r2SCAN gives LuNiPb (P$\bar{6}$2m, #189) a λ$_{dip}$ (reflectance) of 510 nm and a reflectance at the dip of 46 %.

In experiments on MnB2 (P6/mmm), the formation enthalpy is -63.3 kJ/mol (298 K, solution calorimetry). PBEsol predicts that MnB$_{2}$ (P6/mmm, #191) has a ΔH$_{f}$ of -0.31 eV per atom.

r2SCAN gives La5Co2Pd (I4/mcm) an orbital-resolved DOS at E$_{F}$ for La 5d (eV⁻¹ per La atom) of 0.83, an orbital-resolved DOS at E$_{F}$ for La 4f (eV⁻¹ per La atom) of 0.092, an orbital-resolved DOS at E$_{F}$ for Co 3d (eV⁻¹ per Co atom) of 0.39 and an orbital-resolved DOS at E$_{F}$ for Pd 4d (eV⁻¹ per Pd atom) of 0.088.

r2SCAN gives CaAg$_{4}$MgO$_{4}$ (C222$_{1}$, #20) a total magnetic moment per atom of 0.00 μB/atom.

r²SCAN+rVV10 predicts that beta-K2SO4-type Rb$_{2}$ZnBr$_{4}$ has a computed energy gap of 4.30 eV.

HSE06 gives a Fe$_{3}$Ga$_{2}$(11$\bar{2}$0) slab (R$\bar{3}$m, #166) (6.1-Å-thick slab) (remark: doubtful: it includes the strain energy of another functional's geometry) a γ$_{surf}$ of 1.33 J/m2.

r²SCAN+rVV10 predicts that Y$_{4}$TeSe$_{3}$ (P6$_{3}$/mmc, #194) has a total magnetic moment per atom of 0.00 μB/atom.

r²SCAN+rVV10 predicts that Ca3Ag2Zn2Sb4 (P-3m1) has a zz component of the Ag electric-field-gradient tensor in its principal axis system of 14.8 ×10²¹ V/m², an asymmetry parameter η of the Ag EFG tensor of 0.00, a zz component of the Zn electric-field-gradient tensor in its principal axis system of -0.62 ×10²¹ V/m², an asymmetry parameter η of the Zn EFG tensor of 0.00, a Zn quadrupolar coupling magnitude of 1.84 MHz and a maximum zinc nuclear quadrupole resonance (NQR) frequency of 0.551 MHz.